DFT results

At the PBEsol level, Co1 Pd5 (space group P-62m) (+0.75% (10-10) biaxial strain) (remark: without LO-TO splitting) shows a maximum zone-center phonon frequency (no LO-TO splitting) of 226 cm^-1.
According to r2SCAN, ω-zirconium (remark: without LO-TO splitting) has a maximum zone-center phonon frequency (no LO-TO splitting) of 157 cm^-1.
At the rVV10 level, molybdenum dioxide (space group R3m) (remark: without LO-TO splitting) shows a maximum zone-center phonon frequency (no LO-TO splitting) of 690 cm^-1. As measured, MoO2 (monoclinic, P21/c) has a highest zone-centre phonon of 740 cm⁻¹ (film, Raman spectroscopy).
According to PET-OMat-S (machine-learned potential), Cs1 Hg2 P1 Rb1 Sb1 (space group P-3m1) (remark: without LO-TO splitting) has a maximum zone-center phonon frequency (no LO-TO splitting) of 149 cm^-1.